{"formula": "GaSb₃As₄", "sg": "P3̄m1", "xc": "GGA-PBEsol", "calculated band gap [eV]": 0.00}
{"formula": "Sc₅PS₄", "sg": "Immm", "xc": "HISS", "calculated band gap [eV]": 0.00}
{"formula": "α-SnS", "sg": "Pnma", "case": "+2% (100) biaxial strain", "expt.": "SnS (Pnma): a = 11.2, b = 3.987, c = 4.334 Å (diffraction, on the paper's own axes); unstrained SnS (orthorhombic, Pnma): density = 5.08 g/cm³", "xc": "r2SCAN meta-GGA", "a-axis length [angstrom]": 11.17, "lattice constant b [angstrom]": 4.034, "unit cell dimension c [angstrom]": 4.641, "ρ_calc [g/cm3]": 4.788, "average nearest-neighbor distance ⟨dNN⟩ [angstrom]": 2.637, "shortest center-to-vertex distance in the Sn coordination polyhedron [angstrom]": 2.637}
{"formula": "(0 1 0)-oriented WAlO₄ surface", "sg": "Cmmm", "case": "13.3 Å thick layer", "xc": "SCAN+rVV10", "remark": "doubtful: it includes the strain energy of another functional's geometry", "surface energy per unit area [J/m^2]": 1.20}
{"formula": "cubic double perovskite Sr₂AlNbO₆", "case": "electron transport", "xc": "HSE06+SOC", "maximum power factor divided by relaxation time at 300 K with a Seebeck coefficient magnitude of at least 100 μV/K [×10¹⁰ W/(m K² s)]": 20}
{"formula": "La6ZnGa5", "sg": "Immm", "xc": "r2SCAN meta-GGA", "imaginary dielectric function ε2 (interband only) at 3 eV": 10, "imaginary dielectric function ε2 (interband only) at 5 eV": 7.2}
{"formula": "RhSi3As2", "sg": "P1", "xc": "r2SCAN meta-GGA", "convex hull distance ΔE_hull [meV per atom]": 77, "cohesive energy per atom [eV/atom]": 4.49, "ρ_calc [g/cm3]": 5.18}
{"formula": "Nb₃Co₂RuSi₃", "sg": "Amm2", "xc": "MACE-MPA-0 (machine-learned potential)", "E_f [eV/atom]": -0.66}
{"formula": "LiB₃S₅", "sg": "P1", "xc": "r²SCAN50", "calculated band gap [eV]": 5.96}
{"formula": "NiPdF₆", "sg": "Fm3̄m", "xc": "r²SCAN+U", "convex hull distance ΔE_hull [meV per atom]": 91, "ρ_calc [g/cm3]": 3.96}
{"formula": "K₂Mn₃Br₂Cl₆", "sg": "R3̄m", "xc": "r²SCAN+U+rVV10", "convex hull distance ΔE_hull [meV per atom]": 22, "ρ_calc [g/cm3]": 2.88}
{"formula": "(1 0 2)-oriented SnGe₃ surface", "sg": "P4̄m2", "xc": "r2SCAN meta-GGA", "surface energy per unit area [J/m^2]": 0.94}